Computed values

We ran r²SCAN on Ga2TaSbO8 in Cmmm (at 6 GPa) and found that its volume is 11 Å³ per atom.
We ran r²SCAN on intermetallic Pt2Ag4Au5 in C2/m, No. 12 and found that its volume is 17 Å³ per atom.
When Ag2ZnGeS4 in I-42m, No. 121 is calculated with r²SCAN50, the volume is 21 Å³ per atom.
When Ca4Ta2O9 in P21/c is calculated with HSE, the volume is 13 Å³ per atom.
We ran r²SCAN on ZnCr2Te4 (zinc chromium telluride) in Fd-3m, No. 227 and found that its volume is 26 Å³ per atom.
When intermetallic Ni4Cu3In in Pmma, No. 51 is calculated with r²SCAN, the volume is 12 Å³ per atom.
We ran r²SCAN on HoMnGe (holmium manganese germanide) in Pnma, No. 62 and found that its volume is 20 Å³ per atom. In the lab, it shows a volume of 19.36 Å³/atom (diffraction).
We ran r²SCAN on intermetallic Ca2AuGa5 in Cmcm, No. 63 and found that its volume is 20 Å³ per atom.
When intermetallic Mg3RhGa2 in Immm, No. 71 (uniaxial [100] strain of +1%) is calculated with r²SCAN, the volume is 18 Å³ per atom.
We ran r²SCAN+rVV10 on mercury(II) iodide nitrate in Pnma, No. 62 and found that its volume is 20 Å³ per atom.
We ran r²SCAN+rVV10 on Ca(SCN)2·2H2O in Pnma and found that its volume is 14 Å³ per atom. In the lab, it shows a volume of 14.14 Å³/atom (diffraction).
We ran r²SCAN on LiAgPtF6 (lithium silver platinum fluoride) in P-31c, No. 163 and found that its volume is 14 Å³ per atom.
When CaMg2S3 in P-3m1 is calculated with optB88-vdW, the volume is 20 Å³ per atom.
We ran GGA-PBEsol on Rb2TeCl2Br4 in I4/m, No. 87 and found that its volume is 33 Å³ per atom.
When B3 beryllium telluride is calculated with rSCAN, the volume is 23 Å³ per atom.
When intermetallic Ti12ZnSn3 in Pmmm, No. 47 is calculated with r²SCAN, the volume is 18 Å³ per atom.